[r2SCAN] Bi2Si3O9 (P63/m, hexagonal): average volume per atom = 13.8 A^3/atom
[r2SCAN] Na4Pa3O10 (I4/mmm, tetragonal): average volume per atom = 16.3 A^3/atom
[rVV10] ZnPS3 (C2/m, monoclinic): average volume per atom = 20.4 A^3/atom
[r2SCAN] HfZrRu2Sb2 (P-4m2, tetragonal), -1.2% axial strain in the [110] direction: average volume per atom = 20.7 A^3/atom
[r²SCAN+rVV10] SnSb2O7 (P21/c, monoclinic): average volume per atom = 11.6 A^3/atom
[TPSS] Ga2NSb (P3m1), at 5 GPa: average volume per atom = 17.5 A^3/atom
[r2SCAN] InGa3Se5 (P1): average volume per atom = 27.7 A^3/atom
[PBEsol] palmierite-type barium orthovanadate: average volume per atom = 15.5 A^3/atom [observed: volume 15.79 Å³/atom (diffraction)]
[r²SCAN+U+rVV10] CuCoF6 (C2/m, monoclinic): average volume per atom = 11.3 A^3/atom
[PET-OMat-S (machine-learned potential)] Pb4ZnS3Se2 (I4mm, tetragonal): average volume per atom = 26.8 A^3/atom
[r²SCAN+rVV10] In3Sn2Bi2 (Immm, orthorhombic): average volume per atom = 28.4 A^3/atom
[MACE-MPA-0 (machine-learned potential)] NaFeO6Cl (P312, trigonal) (remark: doubtful: it relaxed to a cell whose proportions differ from the given one's by over 8%): average volume per atom = 12.3 A^3/atom
[PET-OMat-S (machine-learned potential)] Cr7Ni (Im-3m): average volume per atom = 11.5 A^3/atom
[r2SCAN] MnGa2SeS3 (P1, triclinic): average volume per atom = 22.7 A^3/atom
[r²SCAN+rVV10] KCuRhBr6 (C2, monoclinic): average volume per atom = 29.4 A^3/atom
[B3PW91] Cs2TlTaSe4 (I-42m): average volume per atom = 39.3 A^3/atom
[r²SCAN+U] Cs3RbPu2Br9 (C2/m, monoclinic): average volume per atom = 45.0 A^3/atom
[r²SCAN+rVV10] SiBiTe3 (P-31m): average volume per atom = 33.8 A^3/atom
[r²SCAN+rVV10] SbS (P21/c): average volume per atom = 29.0 A^3/atom
[r2SCAN] CsRbHf6O13 (Cm): average volume per atom = 15.8 A^3/atom
[r2SCAN] YCu2Zn3 (P6/mmm, hexagonal): average volume per atom = 15.6 A^3/atom
[optB88-vdW] CsRbBrI (P4/mmm): average volume per atom = 50.1 A^3/atom
[r2SCAN] ScAgAl2 (P4/mmm): average volume per atom = 17.6 A^3/atom
[r²SCAN+rVV10] La6GeAs2S3 (C2/m, monoclinic): average volume per atom = 27.6 A^3/atom
[PBEsol] ZnPd3Cu2 (P-3m1, trigonal): average volume per atom = 13.2 A^3/atom
[r²SCAN+rVV10] Rb5CoO2Se (P4/mmm, tetragonal): average volume per atom = 30.6 A^3/atom
[r2SCAN] Pu2Br2F3 (C2/m, monoclinic): average volume per atom = 20.0 A^3/atom
[PBEsol] MgHgSn2P4 (I-4, tetragonal): average volume per atom = 24.9 A^3/atom
[r2SCAN] Mn4Zn5 (I4/mmm): average volume per atom = 14.1 A^3/atom
[r2SCAN] Nb6WRh (Pm-3, cubic): average volume per atom = 17.4 A^3/atom
[r2SCAN] TbCo4B4 (P42/nmc): average volume per atom = 9.6 A^3/atom
[r2SCAN] V2Mo3Cr2 (C2/m, monoclinic): average volume per atom = 14.2 A^3/atom